DFT results

[r2SCAN+rVV10] BiIn2Mg2 (P4/mbm): computed Eg^SOC = 0.00 eV
[DFT-r2SCAN] Zn2PdZr (F-43m): N(EF) = 0.37 per eV per atom
[DFT-r2SCAN] BaZn2As2O8 (P2_1/c): average volume per atom = 16.0 A^3/atom; vs expt.: volume = 15.90 Å³/atom (diffraction)
[DFT-r2SCAN] GaPtMg2Ba (P4/mmm): unscreened Drude plasma energy = 2.54 eV, lowest plasmon frequency = 10.49 eV, solar absorptance of an opaque sample = 54 %, VLT (10 nm film) = 24 %, width of the hyperbolic frequency range = 0.00 eV, interband ε2 averaged over 800–2500 nm = 14